Computed values

[r2SCAN+rVV10 with HSE06 band edges] Mo1 Se4 W1 in Cmm2, #35, Mo vacancy (remark: further charges may be stable): zero-phonon line (ZPL) for hole capture at q = -2 = 0.94 eV, relaxation energy for hole capture in charge state -2 = 0.05 eV, PL peak position for radiative hole capture by the -2 charge state = 0.88 eV, emission linewidth at 300 K for hole capture by the -2 charge state = 0.12 eV
[r2SCAN+rVV10] Be1 Te2 Zn1 in Pmn2₁, #31, at 600 kelvin: κph = 7.9 W m⁻¹ K⁻¹, lattice thermal conductivity without isotope scattering = 8.1 W m⁻¹ K⁻¹, lattice thermal conductivity at a grain size of 100 nm = 4.0 W m⁻¹ K⁻¹, lattice thermal diffusivity αL = 5.0 mm²/s, CV/V = 1.60 MJ/(m³ K), heat-capacity-weighted anharmonic linewidth (% of frequency) = 1.9
[r2SCAN+U] Co3 Mn3 O16 Sn2 in Cm, #8: E_f = -1.4 eV/atom
[r2SCAN+rVV10 with HSE06 band edges] Al1 In1 Mg1 Te4 in I4̄, #82, Al vacancy: charge-state transition level (+3/+2) referenced to the VBM = 0.27 eV, charge-state transition level (+3/+2) under the CBM = 1.92 eV, charge-state transition level (+2/+1) referenced to the VBM = 0.35 eV, charge-state transition level (+2/+1) under the CBM = 1.83 eV, charge-state transition level (+1/0) referenced to the VBM = 0.47 eV, charge-state transition level (+1/0) under the CBM = 1.71 eV
[SCAN+rVV10] silicon(IV) sulfide in I4/mcm, #140: median energy of optical excitations = 7.626 eV
[r²SCAN] In1 Pd1 Sn3 in C2/m, #12: density of states at the Fermi energy including spin-orbit interaction = 0.29 per eV per atom
[r2SCAN+rVV10] K1 P1 Pb1 S4 in Pnma, #62: bulk modulus K = 24 GPa
[r2SCAN+SOC] BaCaCdP2 in Cmc21: VB spin splitting = 20 meV, VB spin-splitting coefficient α = 0.56 eV Å, spin-orbit-induced spin splitting in the conduction band = 0.00 meV
[r²SCAN] C5 Ge1 Si6 in P31m, #157, applied [11̄00]–[0001] shear of +4.5%: lowest optical-branch frequency at the BZ center (negative for an imaginary mode) = 191.3 cm-1
[r²SCAN] La2Ru3Ge in R-3m: hyperbolic bandwidth = 0.00 eV, average imaginary part of the interband relative permittivity (800–2500 nm) = 55
[r²SCAN] Rb2MgSnF6 in Fm-3m: E above hull = 78 meV per atom, cohesive energy per atom = 4.22 eV/atom, ρ_calc = 4.29 g/cm³, ΔHf (incl. SOC) = -3.040 eV/atom
[r²SCAN] wurtzite beryllium telluride in P6₃mc, #186: bulk modulus K = 59 GPa [expt.: BeTe (zinc blende (B3), F-43m): bulk modulus = 66.8 GPa (powder, 300 K)]